How well do first-principles methods describe Pd4S (P-421c)?

### Lattice constant a
| source | value | notes |
|---|---|---|
| DFT (LDA) | 5.069 Å | calculated |
| DFT-PBE | 5.183 Å | calculated |
| DFT-r2SCAN | 5.15 Å | calculated |
| DFT-PBEsol | 5.1 Å | calculated |
| expt. | 5.115 Å | tetragonal, Pd4Se type |

### Lattice constant c
| source | value | notes |
|---|---|---|
| DFT-r2SCAN | 5.616 Å | calculated |
| DFT-PBE | 5.655 Å | calculated |
| DFT-PBEsol | 5.544 Å | calculated |
| DFT (LDA) | 5.495 Å | calculated |
| expt. | 5.59 Å | tetragonal, Pd4Se type |

### Heat capacity at 300 K
| source | value | notes |
|---|---|---|
| DFT-r2SCAN | 125 J/(K mol Pd4S) | calculated |
| expt. | 120 J/(mol K) | heat capacity, 298.15 K, adiabatic calorimetry |
| expt. | 27.476 cal/(mol K) | heat capacity, 298 K |

### Density
| source | value | notes |
|---|---|---|
| OFR2 | 10.4 g/cm³ | calculated |
| DFT (LDA) | 10.77 g/cm³ | calculated |
| DFT-PBEsol | 10.54 g/cm³ | calculated |
| r²SCAN+rVV10 | 10.35 g/cm³ | calculated |
| DFT-PBE | 10.01 g/cm³ | calculated |
| DFT-r2SCAN | 10.2 g/cm³ | calculated |
| revTPSS | 10.51 g/cm³ | calculated |
| expt. | 10.27 g/cm³ | single crystal, 298 K |

### Formation energy
| source | value | notes |
|---|---|---|
| PET-OMat-S (machine-learned potential) | -0.181 eV/atom | calculated |
| DFT-PBEsol | -0.239 eV/atom | calculated |
| mBEEF | -0.18 eV/atom | calculated |
| DFT-r2SCAN | -0.218 eV/atom | calculated |
| SevenNet-l3i5 (machine-learned potential) | -0.177 eV/atom | calculated |
| r²SCAN+rVV10 | -0.228 eV/atom | calculated |
| OFR2 | -0.194 eV/atom | calculated |
| PET-MAD-S 1.6 (machine-learned potential) | -0.239 eV/atom | calculated |
| rSCAN | -0.22 eV/atom | calculated |
| TM | -0.215 eV/atom | calculated |
| rev-vdW-DF2 | -0.214 eV/atom | calculated |
| DFT-HSE06 | -0.344 eV/atom | calculated |
| revTPSS | -0.166 eV/atom | calculated |
| r²SCAN+SOC | -0.232 eV/atom | calculated |
| expt. | -16.5 kcal/mol, or -0.143 eV/atom | formation enthalpy, 298 K |
| expt. | -67 kJ/mol, or -0.139 eV/atom | formation enthalpy, 298 K |
| expt. | -68 kJ/mol, or -0.14 eV/atom | formation enthalpy, 298 K, thermochemical tables |
| expt. | -69.036 kJ/mol, or -0.1431 eV/atom | formation enthalpy, 298 K |